At the HISS level, a (110)-oriented surface of BaSr₃S₄ (P4/mmm) (9.1 Å film) shows a calculated energy gap of 3.8 eV. According to r²SCAN, CaMnGe (P4/nmm) (remark: may be too low, without LO-TO splitting) has a maximum phonon frequency of 240 cm⁻¹. At the r2SCAN+rVV10 shifted to the HSE06 gap level, Al4SnSe7 (Pc) shows a direct absorption edge (α = 1 μm⁻¹) of 3.44 eV, a calculated optical absorption onset relative to Eg of 0.23 eV, a direct absorption edge (α = 10 μm⁻¹) of 3.61 eV, a direct contribution to the absorption coefficient at 589 nm of 0.00 per μm and an ideal solar cell efficiency for a 0.5 μm thick absorber with direct absorption only of 1.4 %. In the lab, LuTaO4 (P2/c) shows a volume of 11.92 Å³/atom (diffraction). According to r²SCAN, lutetium orthotantalate (P2/c) has a cell volume per atom of 12 A^3/atom.